DFT results

Q: What does r²SCAN+rVV10 give for Rb2Pm2NpS6 [C2/m]?
A: The Vzz at the Rb nucleus is -4.83 ×10²¹ V/m², the asymmetry parameter η of the Rb EFG tensor is 0.12, the magnitude of CQ(Rb) is 15.6 MHz and the highest-frequency Rb NQR line is 7.81 MHz.

Q: What does DFT (LDA) give for Ti2WB2 [P4/mbm] (remark: doubtful: it includes the strain energy of another functional's geometry)?
A: The formation enthalpy is -0.7 eV/atom.

Q: What does DFT-r2SCAN give for Ba2Cu2AlF12 [P-1] (at 300 K)?
A: The cubic anharmonicity of the forces at classical thermal amplitudes as a percentage of the harmonic term is 19, the percentage of the inverse lifetime of heat-carrying phonons due to four-phonon collisions is 8 and the 100 × κC/(κP + κC) is 20.

Q: What does BEEF-vdW give for CuSc2AlO5 [P3m1] (remark: doubtful: it relaxed to a cell whose proportions differ from the given one's by over 8%)?
A: The mean atomic volume is 13 Å3/atom.

Task: estimate the DFT-r2SCAN result for TiZn16 [Cmcm].
Answer: worst-axis ρ0λ 29.4 ×10⁻¹⁶ Ω m²

Q: What does GW (G0W0@r²SCAN) give for Zn2P2Se5S [P1]?
A: The calculated bandgap is 2.6 eV.

Q: What does revPBE+D3 give for USi3 [Pm-3m]?
A: The magnetic moment is 0.0 μ_B/atom.

Q: What does PBEsol+DMFT give for RuNiGaAl [Pmmm]?
A: The maximum long-time d-shell magnetic moment in the paramagnetic phase is 0.048 Bohr magnetons and the maximum instantaneous local moment of a d shell is 1.387 Bohr magnetons.

Task: estimate the DFT-r2SCAN result for a (110) film of IrCu (about 8 Å thick ({110} on the underlying tetragonal axes)).
Answer: vacuum work function 5.2 eV

Q: What does DFT-r2SCAN give for Mn3Pt4Zn [Pmmm]?
A: The Bader partial charge averaged over Mn sites is 0.99 e, the Bader partial charge averaged over Pt sites is -0.89 e and the Bader partial charge averaged over Zn sites is 0.58 e.

Q: What does r²SCAN+U give for ZnMo2O4 [P-1]?
A: The C11 is 274 GPa, the C12 is 92.3 GPa, the C13 is 98.7 GPa, the C22 is 216 GPa, the C23 is 157 GPa and the C33 is 242 GPa.

Q: What does DFT-HSE06 give for Rb2UI4F2 [C2/m]?
A: The calculated Eg (direct) is 3.36 eV.

Task: estimate the r²SCAN shifted to the HSE06 gap result for CaCd3(CO3)4 [R32].
Answer: zero-frequency electronic refractive index 1.69, high-frequency dielectric constant 2.87, refractive index n (λ = 589 nm) 1.71, birefringence in the long-wavelength limit 0.177, refractive-index anisotropy at 589 nm 0.187 and Abbe's number 55

Q: What does DFT-r2SCAN give for Ta2Cr3Co [R-3m]?
A: The σ_abs/V for a small spherical nanoparticle in water at λ = 400–700 nm is 9.3 μm²/μm³ and the σ_abs/V for a small spherical nanoparticle in water at λ = 700–1350 nm is 3.0 μm²/μm³.

Task: estimate the r²SCAN+SOC result for PtCoO2 [R-3m] (biaxially strained by +3% in the (10-10) plane).
Answer: calculated bandgap 0.0 eV
As measured, unstrained PtCoO2 (delafossite 3R, R-3m) has a band gap of 0 eV (metallic, no gap).

Task: estimate the r²SCAN+rVV10 result for AgMnIn2Se4 [Fmm2].
Answer: formation enthalpy -0.5 eV/atom

Q: What does r²SCAN+rVV10 give for ZnMnIn4Se8 [P-4]?
A: The 3d-projected electron count per Zn site in the occupied bands is 10, the centre of gravity of the occupied Zn 3d states with respect to the top of the valence band is -6.40 eV, the 3d-projected electron count per Mn site in the occupied bands is 5.3, the centre of gravity of the occupied Mn 3d states with respect to the top of the valence band is -2.51 eV, the 5s-projected electron count per In site in the occupied bands is 1.0 and the centre of gravity of the occupied In 5s states with respect to the top of the valence band is -5.96 eV.

Q: What does r²SCAN, at 300 K with vibrations give for NaErPd6O8 [Pm-3]?
A: The V(300 K) from r2SCAN with phonon contributions is 11.98 Å3/atom.

Q: What does r²SCAN+U give for Na2MnP2O7 [P-1]?
A: The C24 is 7.7 GPa, the C25 is -2.3 GPa, the C26 is -12.7 GPa, the C34 is -17.8 GPa, the C35 is -3.9 GPa and the C36 is 1.0 GPa.

Q: What does DFT-r2SCAN give for Ba2AgAu4Si3 [P-4m2]?
A: The electronic density of states at the Fermi level N(EF) is 0.38 per eV per atom.

Q: What does HISS give for AgCu2AuSn2 [Cmcm]?
A: The calculated bandgap is 0.0 eV.

Q: What does r²SCAN+rVV10 give for CdIn2Se4 [I-42m] (at 300 K)?
A: The median phonon mean free path for heat conduction is 44 nm, the κ-weighted median phonon speed is 1.5 km/s and the median τ of heat-carrying phonons is 27 ps.

Task: estimate the DFT-r2SCAN result for CaMgAg4Al2 [R-3m].
Answer: unscreened plasma energy of the conduction electrons 6.58 eV, smallest eigenvalue of the unscreened plasma frequency tensor 5.75 eV, energy of the lowest-lying plasmon 8.66 eV, quasi-static Q_LSPR (−ε1/ε2) at 633 nm 1.3, absorptance averaged over the solar spectrum in the opaque limit 26 % and fraction of daylight transmitted by a 10-nm-thick film 37 %

Task: estimate the DFT-r2SCAN result for Y3PdIn2Al3 [P-62m].
Answer: Vzz at the In nucleus -13.9 ×10²¹ V/m², asymmetry parameter η of the In EFG tensor 0.00, magnitude of CQ(In) 259 MHz, highest-frequency In NQR line 43.1 MHz, Vzz at the Al nucleus -1.44 ×10²¹ V/m² and asymmetry parameter η of the Al EFG tensor 0.35

Q: What does DFT-r2SCAN give for LaAu5Ga2Sn [P4/mmm]?
A: The PDOS(EF) of lanthanum 5d orbitals per eV per atom of La is 0.76, the PDOS(EF) of lanthanum 4f orbitals per eV per atom of La is 0.099, the PDOS(EF) of gold 5d orbitals per eV per atom of Au is 0.10, the PDOS(EF) of gallium 4s orbitals per eV per atom of Ga is 0.057, the PDOS(EF) of gallium 4p orbitals per eV per atom of Ga is 0.34 and the PDOS(EF) of tin 5s orbitals per eV per atom of Sn is 0.11.

Task: estimate the DFT-PBEsol result for HfSi [Cmcm].
Answer: formation enthalpy -0.9 eV/atom
Measurements on HfSi (Pnma) find a formation enthalpy of -142 kJ/mol, or -0.737 eV/atom (298 K).

Task: estimate the r²SCAN+rVV10 with HSE06 band edges result for R-3m KLaS2(10-11) on P4bm Ba2TiSi2O8(100).
Answer: band offset VBM(KLaS2) − VBM(Ba2TiSi2O8) 2.46 eV and band offset CBM(KLaS2) − CBM(Ba2TiSi2O8) 0.04 eV

Q: What does HSE12s+SOC give for CaAg [Pm-3m]?
A: The compression modulus is 33 GPa.

Q: What does r²SCAN+rVV10 give for C20H17F5N2O2 [P1]?
A: The compression modulus is 11 GPa.

Q: What does r²SCAN+SOC give for Hg2TeO4 [C2/c]?
A: The Eg (r2SCAN+SOC) is 2.10 eV.

Q: What does r²SCAN+D3(BJ) give for a 2D sheet of WVS4 [Cm] (1 monolayer)?
A: The vacuum work function is 6.0 eV.

Task: estimate the r²SCAN+rVV10 with HSE06 band edges result for Sn on Si's site in Cd2SnSiAs4 [I-4] (in the growth that favours it most).
Answer: formation energy ΔEf with the Fermi level at the center of the bandgap 0.14 eV